DFT results

Formula, Space group, System, Method, Remark, Result, expt.
monoclinic Cs2SnSe3, C2/m, -, "r2SCAN, of the electrons alone", -, refractive index anisotropy (Δn) 0.150; n 2.003, -
rhombohedral Zn2Sn2AsP3, R3m, -, HSE, -, calculated VBM–CBM gap 0.46 eV, -
rhombohedral TlLaO2, R-3m, -, r2SCAN+rVV10, -, volumetric mass density 8.22 g/cm^3; energy above the lowest-energy combination of other phases 116 meV/atom; cohesive energy 5.55 eV/atom, -
monoclinic ZnN2H4Se, P21, "neutral Zn on the Se site (Zn_Se), 32-atom cell, μi = μi(pure element)", MACE-MPA-0+D3(BJ) (machine-learned potential), -, E_form 3.14 eV, -
zinc-blende cadmium selenide, -, "(111) biaxial strain, ε = +1.6%", DFT-LDA, -, calculated lowest direct bandgap 0.420 eV, "unstrained CdSe (sphalerite, F-43m): band gap = 1.7 eV (300 K, direct)"
monoclinic KNaFe2O4, P21, -, GGA-PBE, -, net spin moment 0.00 Bohr magnetons per atom, -
H/Si(111) at −1% strain, -, -, VASP (PBE), -, ΔE_graft 0.000 eV per site; ionisation energy 4.54 eV; EA 4.06 eV, -
monoclinic PoTe2O6, P21/c, -, "r2SCAN, of the electrons alone, at long wavelengths", -, refractive index anisotropy (Δn) 0.386; n 2.503, -
KTaO2(TeO3), C2/m, -, r²SCAN, -, volumetric mass density 5.31 g/cm^3; energy above the lowest-energy combination of other phases 37 meV/atom; cohesive energy 5.35 eV/atom, -
rhombohedral Au3Cd3Ga, R3c, spin-unpolarized, r²SCAN, -, volume per atom 19.7 Å³ per atom, -
monoclinic lithium peroxide, P21/c, -, r²SCAN, -, formation energy from the elements -1.44 eV/atom, "Li2O2 (P63/mmc): formation enthalpy = -151.7 kcal/mol, or -1.645 eV/atom (298 K)"
TiNbMoC2, R3m, -, vdW-DF-cx, -, density of states within about 0.2 eV of the Fermi energy 0.351 states/eV per atom, -
trigonal barium antimonate, P-31m, -, r²SCAN, -, volume per atom 15.8 Å³ per atom, "volume = 15.59 Å³/atom (294 K, diffraction)"
orthorhombic CsPrZnTe3, Cmcm, -, r²SCAN, -, formation energy from the elements -1.32 eV/atom, -
tetragonal hafnium germanate, P-4m2, lattice fixed to that of HfZrO4, r²SCAN, -, calculated VBM–CBM gap 0.47 eV, -
tetragonal SnPb2S2Se, I4/mmm, -, PET-OMAD-S (machine-learned potential), -, formation energy from the elements -0.51 eV/atom, -
tetragonal ScGeTe, P4/nmm, -, GGA-PBE, -, volume per atom 22.4 Å³ per atom, -
orthorhombic KGeF5, P212121, gap: G0W0, the Bethe-Salpeter equation (on r2SCAN's bands), -, S1 exciton binding energy (BSE) 2.472 eV; energy offset ΔE of the lowest optically bright exciton from the lowest singlet state 461 meV; energy difference ΔE between the first non-dark singlet state and the lowest singlet state 3 meV; total oscillator strength of the first bright excitonic transition 0.32 per nm³; oscillator strength of the first bright exciton along its strongest polarization direction 1.0 per nm³; ΔEST 273.8 meV, -
monoclinic Tl2Cu2Sn3Se8, C2/m, -, r²SCAN, -, volume per atom 28.6 Å³ per atom, -
tetragonal Na2HgGeO4, I-4, -, r²SCAN, -, electron Fröhlich coupling constant α 2.04; large-polaron binding energy Ep (electrons) 92.2 meV; Fröhlich polaron coupling constant αh of valence-band holes 7.63; mode-averaged longitudinal polar-optical phonon energy 44 meV; clamped-ion dielectric constant ε∞ for polaron modeling 3.50; static dielectric constant ε0 in the Fröhlich polaron model 9.0, -
UPdAs, P63/mmc, -, r²SCAN, the crystal is unstable, exothermicity of the reaction with ice 2.14 eV per molecule, -
tetragonal Hf2NbV6, I41/amd, spin-unpolarized, GGA-PBE, -, volume per atom 15.9 Å³ per atom, -
trigonal LuI2, P-3m1, -, r2SCAN+rVV10, -, formation energy from the elements -1.23 eV/atom, -
trigonal InGaSb2, P3m1, -, PET-OMat-S (machine-learned potential), -, volume per atom 33.4 Å³ per atom, -
BaPtAs, P-6m2, -, r²SCAN, -, net spin moment 0.00 Bohr magnetons per atom, -
orthorhombic MgBeB4, Cmmm, -, time-dependent LDA, -, energy of the dominant peak in the electron energy-loss spectrum from time-dependent DFT 21.3 eV, -
monoclinic Gd3Mg5Tl4, P2/m, -, DFT-LDA, -, max. atomic moment 7.04 μ_B; magnetisation μ0M 0.00 T; absolute spin polarisation at the Fermi level 0.0 %; energy advantage of parallel spin alignment over the best alternative arrangement -4 meV per magnetic atom, -
NaAlTe2, Pna21, -, r²SCAN, -, volume per atom 34.4 Å³ per atom, -
UPSe, P4/nmm, -, r²SCAN, -, exothermicity of the reaction with ice 1.08 eV per molecule, -
HgTe, F-43m, at 2 GPa, GGA-PBEsol, -, Voigt–Reuss–Hill shear modulus 13.42 GPa; Young's modulus (Voigt–Reuss–Hill average) 37.07 GPa; stiffness matrix element C11 61.64 GPa; stiffness matrix element C12 47.06 GPa; stiffness matrix element C44 20.18 GPa; ν_VRH 0.381, "HgTe (F-43m) at ambient pressure: shear modulus = 14.6 GPa (290 K, Hill average from single-crystal stiffnesses), Young's modulus = 39.4 GPa (290 K, Hill average from single-crystal stiffnesses), C11 = 59.7 GPa, C44 = 20.4 GPa (single crystal, 290 K), Poisson's ratio = 0.344 (isotropic average of measured elastic constants); HgTe (cubic, F-43m) at ambient pressure: C12 = 36.6 GPa"
orthorhombic KSbBr4, Pnna, "gap: HSE06, wavelength: 589, thickness: 500", "an independent-particle absorption spectrum with spin-orbit coupling (r2SCAN, with HSE06's shift)", -, calculated absorption onset offset E_onset − Eg including SOC 0.04 eV; refractive index n at 589 nm (with SOC) 2.22; SOC-included refractive-index anisotropy Δn at 589 nm 0.113, -
CaP, P-62m, -, r²SCAN, -, net spin moment 0.00 Bohr magnetons per atom, -